DFT results

r2SCAN+U run on CaCr2O4 (space group Pmma) finished: K0 = 139 GPa; vs measured: CaCr2O4 (Pnma): bulk modulus = 183 GPa (295 K, synchrotron X-ray diffraction to 16.2 GPa)
EAM (force field) run on AuCuAl (space group Ama2) finished: K0 = 110 GPa
r2SCAN run on USiSe (space group I4/mmm) finished: K0 = 85 GPa
r2SCAN+rVV10 run on C7H14BiNO2S2 (space group P21) finished: K0 = 14 GPa
r2SCAN run on PtBe5 (space group F-43m) finished: K0 = 174 GPa
r2SCAN+rVV10 run on SrAgP (space group P63/mmc) finished: K0 = 64 GPa
r2SCAN run on La2Mg4NiPt (space group Amm2) finished: K0 = 59 GPa
r2SCAN run on NiB4 (space group Cm) finished: K0 = 189 GPa
CHGNet 0.3.0+D3(BJ) (machine-learned potential) run on CaCl2 (space group Pnma) (remark: doubtful: it relaxed to a cell whose proportions differ from the given one's by over 8%) finished: K0 = 20 GPa
r2SCAN+rVV10 run on C6H8AuCl5N4 (space group C2/c) finished: K0 = 21 GPa
r2SCAN run on CoGa2Al6 (space group Immm) finished: K0 = 90 GPa
r2SCAN run on LiTaN2 (space group I-42d) finished: K0 = 80 GPa
r2SCAN+U+rVV10 run on Mn4SiO4(TeO3)Cl2 (space group P21/m) finished: K0 = 68 GPa
r2SCAN run on La4RhPt2 (space group C2/m) finished: K0 = 46 GPa
r2SCAN run on Sc6Co5Ni (space group Cmmm) finished: K0 = 102 GPa
r2SCAN run on Hf6CN (space group P-31c) finished: K0 = 154 GPa
r2SCAN+rVV10 run on ZnSc2Se4 (space group Pnma) finished: K0 = 66 GPa
r2SCAN run on C15 ZrMo2 (space group Fd-3m) finished: K0 = 196 GPa; vs measured: bulk modulus = 200.4 GPa (longitudinal and transverse sound velocities)
r2SCAN+rVV10 run on K2Ce2S5 (space group Cmce) finished: K0 = 47 GPa
r2SCAN run on MnP-type PtGe (space group Pnma) finished: K0 = 160 GPa
r2SCAN+rVV10 run on BaSm2Te4 (space group Pnma) finished: K0 = 41 GPa
r2SCAN+rVV10 run on LaSiBi (space group Cmcm) finished: K0 = 42 GPa
r2SCAN run on YScGa (space group P-62m) finished: K0 = 69 GPa
r2SCAN run on ScNi4P3 (space group Pnma) finished: K0 = 160 GPa
PET-MAD-S 1.6 (machine-learned potential) run on MgZr2Rh (space group P4mm) finished: K0 = 81 GPa
r2SCAN run on FeCo5Al6As2 (space group Cm) finished: K0 = 109 GPa
r2SCAN+rVV10 run on Ag2CdGeTe2Se2 (space group C2) finished: K0 = 43 GPa
r2SCAN run on Sc5Te4 (space group I4/m), no spin finished: K0 = 46 GPa
r2SCAN+D3 run on Mg3Al2Si3O12 (space group Ia-3d) finished: K0 = 180 GPa; vs measured: bulk modulus = 173 GPa (pyrope)
r2SCAN run on DyCuOSe (space group P4/nmm) finished: K0 = 94 GPa
r2SCAN run on Ga2SeS2 (space group Cc) finished: K0 = 35 GPa
PET-OMat-S (machine-learned potential) run on CaLaS2 (space group R-3m) finished: K0 = 66 GPa